Computed values

crystal; space group; system; functional; volume per atom [Å^3/atom]; measured
Sr3SbAs2; P-62m, #189; -; r²SCAN+rVV10; 33; -
V3TeCl7; P3m1; -; r²SCAN+U+rVV10; 24; -
TiNiAgAl; F-43m; at 8 GPa; BEEF-vdW; 14; -
ScAs3S6; R-3; -; r²SCAN+rVV10; 24; -
zinc-blende beryllium sulphide; -; -2% isotropic strain within the (110) plane; mBEEF; 14; -
Ba13Nb14O42; P-1, #2; -; r2SCAN; 14; -
barium diselenide; Cm, #8; -; r²SCAN+rVV10; 36; BaSe2 (C2/c): volume 33.10 Å³/atom (diffraction)
Na3AsS4; P-421c; -; r2SCAN; 22; -
Ag4SiGeS6; P1, #1; -2% uniaxial deformation along [100]; PBEsol; 21; -
Sc2InN3; C2/m, #12; -; r2SCAN; 12; -
Hg2Mg2STe3; Pmmm; -; r2SCAN; 26; -
Ti5AlSn2; I4/mcm; -; r2SCAN; 18; -